In the lab, GaAl3N4 (alloy, P63mc) shows a band gap of 5.2 eV (film, doped, 295 K, photoluminescence). DFT-PBE predicts that GaAl3N4 [No. 8] (-0.5% biaxial strain in the (001) plane) has a calculated smallest direct gap of 3.621 eV.
WC gives BiRuO3 [No. 161] (remark: doubtful: it includes the strain energy of another functional's geometry) a formation energy of -0.99 eV/atom.
DFT-r2SCAN predicts that KBa2WO5(OH) [No. 1] has a volume of 15.5 Å³/atom.
DFT-HSE06 predicts that BeAl2SiN4 [I-4] has a net magnetic moment of 0.00 μB/atom.
DFT-r2SCAN predicts that Sr2MnTcO6 [No. 87] has a formation energy of -2.51 eV/atom.
DFT-r2SCAN predicts that Co2NiAl [F-43m] has a largest atomic moment of 1.78 μB, a magnetisation of 0.92 T, a size of the spin polarisation at Fermi level of 74 % and a lead of parallel spins over the best other order of 12 meV per magnetic atom.
r2SCAN+rVV10 predicts that KSbBr2Cl2 [No. 13] has a density of 3.44 g/cm³ and a cohesive energy of 2.86 eV/atom.
PBE+D3(BJ) predicts that a sheet of rhombohedral Bi2Se3 [R-3m] (3 layers) has a cleavage energy of 0.41 J/m2.
PBEsol with the coupling to phonons gives WH [No. 194] a Sommerfeld coefficient γ of 1.95 mJ/(mol K²).
As measured, TiN (Fm-3m) has a plasma energy of 7 eV. DFT (LDA) gives TiN a density of states within about 0.2 eV of the Fermi level of 0.396 states/eV per atom, a mean Fermi velocity of 7.375 10⁵ m/s, a Drude plasma energy (mean over directions) of 8.009 eV and a resistivity times mean free path, ρλ (mean over directions) of 5.853 10⁻¹⁶ Ω m².
PBEsol with the coupling to phonons predicts that La3Al [Pm-3m] has a Sommerfeld coefficient γ of 33.50 mJ/(mol K²).
DFT-HSE06 gives LiGe2As3 [No. 9] a net magnetic moment of 0.00 μB/atom.
HSEsol gives PdPtS2 [Pmmm] a net magnetic moment of 0.00 μB/atom.
DFT-r2SCAN gives Ba2Ac3As4 [R-3m] a formation energy of -1.55 eV/atom.
DFT-r2SCAN gives Yb3InN [No. 221] (remark: the magnetic order is undecided) a net magnetic moment of 0.00 μB/atom.
DFT-r2SCAN gives a substitutional selenium impurity at the carbon site (SeC) in Ti2HfCN2 [No. 139] (1 in 5) a substitution energy of 3.62 eV.
r2SCAN, from the optical spectrum gives HfTi3N4 [No. 221] a plasma energy of the free electrons of 7.64 eV.
DFT-r2SCAN gives Cs2OsWO8 [No. 121] a density of 4.89 g/cm³ and a cohesive energy of 5.07 eV/atom.
LAK gives neutral aluminum on the indium site (AlIn) (site 2 of 4) in In4AlPAs4 [No. 8] (30-atom cell, from the pure elements) (remark: doubtful: it includes the strain energy of another functional's geometry) a formation energy of -0.44 eV.
HSE03 gives ScAlN2 [No. 129] (+1.6% biaxial strain in the (001) plane) a calculated band gap of 1.06 eV.
DFT-r2SCAN predicts that RbK2AsO4 [I-42m] has a highest vibration at Γ, without the longitudinal shift of 790 cm⁻¹, a strongest Raman line between 700 and 1400 cm⁻¹ of 790 cm⁻¹, a scattering efficiency of the strongest Raman line between 700 and 1400 cm⁻¹ of 72.2 10⁻⁹ per cm and steradian, a scattering efficiency of all the Raman lines between 700 and 1400 cm⁻¹, longitudinal ones aside of 88.7 10⁻⁹ per cm and steradian and a share of the strongest Raman line between 700 and 1400 cm⁻¹ in the spectrum's area of 58 %.
r2SCAN+rVV10 predicts that Li2GeTeO6 [R3] has a volume of 9.3 Å³/atom.
Experimentally, KF (Fm-3m) has a volume of 19.11 Å³/atom (diffraction). PET-MAD-S 1.6 (machine-learned potential) predicts that rocksalt KF has a volume of 18.8 Å³/atom.
DFT-r2SCAN predicts that BaPdHfS3 [No. 63] has a formation energy of -1.69 eV/atom.